Computed values

According to DFT-r2SCAN, V2MoO8 (Cmm2) (+2% uniaxial strain along [100], other dimensions held) has a calculated bandgap of 1.2 eV.

At the r2SCAN+rVV10 level, a tetragonal AgIn₃As₂Se₂(001) slab (#115) (outermost layer a half-occupied layer of Ag, subsurface Se) shows an Ag surface-atom displacement along the outward normal, referenced to the slab center of -1.32 Å.

According to r2SCAN+rVV10, orthorhombic CsAs₂Se₃ (#62) has an electron effective mass along the b axis of 0.41 m0, an electron effective mass me* along the c direction of 0.66 m0 and an electron mass parallel to the a-axis of 0.79 m0.

According to DFT-HSE06, alpha-Al₄SiC₄ has a calculated bandgap of 1.9 eV. When it is measured, the band gap is 2.5 eV (hexagonal wurtzite-type Al4SiC4, phase modulated spectroscopic ellipsometry).

According to GW (G0W0@PBEsol), CsCl-type RhAl has a calculated bandgap of 0.0 eV.

According to r2SCAN+rVV10, orthorhombic MnSn₂SbS₅ (#36) has a calculated density of 4.48 g cm⁻³.

At the DFT-HSE06 level, trigonal Ba₂MnPtO₆ (#164) shows an electronic dielectric constant of 4.57, an index of refraction of 2.14, a Δn of 0.533, an optical reflectivity at photon energies below Eg of 0.131 and an electronic polarizability αe of 18.8 Å³ per formula unit.

According to DFT-r2SCAN, cubic HoHO (#216) has a Ho-projected mean phonon frequency of 139 cm^-1, an O-projected mean phonon frequency of 398 cm^-1 and a H-projected mean phonon frequency of 1129 cm^-1.

According to r2SCAN+U with the gap of HSE06, with independent particles, triclinic Li₃Mn₃Ti₂O₁₀ (#2) has an Im(ñ) of the film at 365 nm of 0.20 and a n (film, λ = 365 nm) of 2.41.

According to DFT (LDA), rhombohedral CsNa₂ScCl₆ (#146) has a volume of 26 Å³ per atom.

At the r2SCAN+rVV10 level, orthorhombic FrRb₃I₄ (#65) shows an average QTAIM charge of Fr of 0.81 e, an average QTAIM charge of Rb of 0.83 e and an average QTAIM charge of I of -0.82 e.

According to DFT-r2SCAN, tetragonal Ru₂Ni₄AlGe₅ (#139) has a softest optical mode frequency at q = 0 (negative if unstable) of -40.36 cm^-1.